Simulation summary

We ran HSE06 hybrid DFT on Li3Zn2SbO6 [C2/m] and found that its calculated least direct gap is 4.72 eV.
When the (010) surface of Cd2HgSeTe2 [Imm2] (9.2 Å film) is calculated with DFT (PBE), the surface energy is 0.16 J/m2.
When Ba3Er2O6 [Cmce] is calculated with r2SCAN meta-GGA (remark: 4f moments left out), the magnetic moment is 0.00 μB/atom.
When NaCl-type SnSe is calculated with r²SCAN+rVV10, the volume is 26.8 Å³/atom. When SnSe (Fm-3m) is measured, the volume is 27.27 Å³/atom (diffraction).
We ran HSE06 hybrid DFT on CrO(OH) [Pmn21] and found that its calculated least direct gap is 4.57 eV.
When KMnRhS3 [R-3m] is calculated with r2SCAN meta-GGA, the magnetic moment is 0.00 μB/atom.
When Pd2GeAs [P-6m2] is calculated with r2SCAN meta-GGA, the magnetic moment is 0.00 μB/atom.
When Ti3AlB4 [P-6m2] is calculated with phonons alone in PBEsol, at 300 K, the mean free path of electrons at 300 K is 12.8 nm.
We ran the Bethe-Salpeter equation (on r²SCAN's bands) on SbOCl [Pnma] and found that its binding energy of the lowest singlet exciton by the Bethe-Salpeter equation is 0.365 eV, its height of the first bright exciton above the lowest singlet is 2 meV and its separation of the lowest singlet from the first that isn't dark is 0.000 meV.
When Re2SSe3 [P3m1] (on the lattice of W2SSe3) is calculated with vdW-DF-cx, the density of states within about 0.2 eV of the Fermi level is 0.852 states/eV per atom.
We ran DFT (PBEsol) on rock-salt LaS [Fm-3m] (-2.4% biaxial strain in the (001) plane, other dimensions held) (remark: without LO-TO splitting) and found that its highest zone-center phonon is 303 cm-1.
When Ga2SbP3 [I-4m2] is calculated with RPBE, the density of states within about 0.2 eV of the Fermi level is 0.401 states/eV per atom.
We ran PBEsol on HSE06 bands + SOC on BaAlGeH [P3m1] (+1.6% uniaxial strain along [0001]) and found that its electron mobility at 300 K (mean over directions) is 119.0 cm²/(V s), its electron mobility at 300 K (along the stress) is 42.61 cm²/(V s), its electron mobility at 300 K (across the stress, on average) is 157.3 cm²/(V s), its hole mobility at 300 K (mean over directions) is 160.6 cm²/(V s), its hole mobility at 300 K (along the stress) is 74.18 cm²/(V s) and its hole mobility at 300 K (across the stress, on average) is 203.7 cm²/(V s).
When Hg2UO4 [R-3m] is calculated with r²SCAN+rVV10, the bulk modulus is 106 GPa.
We ran r²SCAN+D4 on Li3LuBi2S6 [P-3m1] and found that its magnetic moment is 0.00 μB/atom.
We ran r²SCAN+rVV10 on O-form P2O5 and found that its change of the mean refractive index with pressure is 10.75 10⁻³ per GPa, its largest stress-optic coefficient is 3.75 per TPa, its largest acousto-optic figure of merit for longitudinal sound is 4.94 10⁻¹⁵ s³/kg and its largest Brillouin figure n⁷p²/ρv is 130 10⁻⁹ m² s/kg.
When SnSi4C5 [P3m1] (+0.5% biaxial strain in the (11-20) plane) is calculated with MACE-MPA-0+D3(BJ) (machine-learned potential), the volume is 11.5 Å³/atom.
We ran isotropic Eliashberg theory in r²SCAN on ZrSi2-type HfSi2 and found that its superconducting temperature by isotropic Eliashberg theory is 0.0 K.
When HfO2 [P42/nmc] (-2% biaxial strain in the (001) plane) is calculated with DFT (PBE) (remark: doubtful), the static dielectric constant is 57.4. As measured, HfO2 (phase not stated) has a static permittivity of 25 (gate dielectric).
We ran PBE+D3 on a Cd-on-Al substitution (site 2 of 2) in Al5GaN6 [P31m] (20% Cd) (remark: doubtful) and found that its net spin moment of the cell is 0.946 μB.
We ran r2SCAN meta-GGA on CaH2 [Fm-3m] and found that its density is 1.76 g/cm³, its energy above competing phases is 27 meV/atom and its cohesive energy is 2.90 eV/atom. Measurements on CaH2 (Pnma) find a density of 1.9 g/cm³ (298 K) and a cohesive energy of 2.75 eV per atom.
We ran r2SCAN meta-GGA on V2O5 [Cc] and found that its volume is 19.1 Å³/atom. Experiment gives V2O5 (Pmmn) a volume of 12.80 Å³/atom (292 K, diffraction).
When antifluorite Li2Te [Fm-3m] is calculated with optB88-vdW, the volume is 23.5 Å³/atom. When it is measured, the volume is 22.93 Å³/atom (diffraction).
We ran HSE06 hybrid DFT on BeInAlS4 [I-4] and found that its calculated least direct gap is 3.66 eV, its density is 3.20 g/cm³ and its energy above competing phases is 35 meV/atom.
When LuAlO3 perovskite is calculated with r²SCAN, at 300 K with vibrations, the volume at 300 K with vibrations by r2SCAN is 10.03 Å³ per atom.
We ran derived from our DFT code (r²SCAN) and from harmonic phonons (PBEsol) on Rb2Mg2HF5 [P4/mmm] and found that its harmonic heat capacity per volume at 298 K by PBEsol is 2.54 MJ/(m³·K).
When TlTaSe2 [P-6m2] is calculated with r2SCAN meta-GGA, the volume is 23.7 Å³/atom.
We ran r2SCAN meta-GGA on CsTlTe2 [I-4m2] and found that its magnetic moment is 0.00 μB/atom.
When SrRu4Sb12 [Im-3] is calculated with r2SCAN meta-GGA, the volume is 24.1 Å³/atom.
We ran VASP (PBE, half hole) on a surface of H3C–Si–NH–Si–Br dimers at an applied strain of +0.5% and found that its N 1s shift is -1.32 eV and its Si 2p shift of the right atom is 1.03 eV.
When MgHfBi [P4/nmm] is calculated with r2SCAN meta-GGA, the spin polarisation of the current, negative for the minority spin is 0.0 %, the lowest plasma frequency of any direction is 0.27 eV, the highest plasma frequency of any direction is 4.48 eV, the resistivity times mean free path is 23.9 10⁻¹⁶ Ω m², the resistivity times mean free path, along the best axis is 16.0 10⁻¹⁶ Ω m² and the root-mean-square Fermi velocity is 6.23 10⁵ m/s.
We ran rigid-ion Morse (force field) on BaSrTi2O6 [Amm2] (+3.6% shear strain between [010] and [001]) (remark: doubtful) and found that its energy relative to the unstrained cell is 2.720 meV/atom and its shear stress is 1.954 GPa.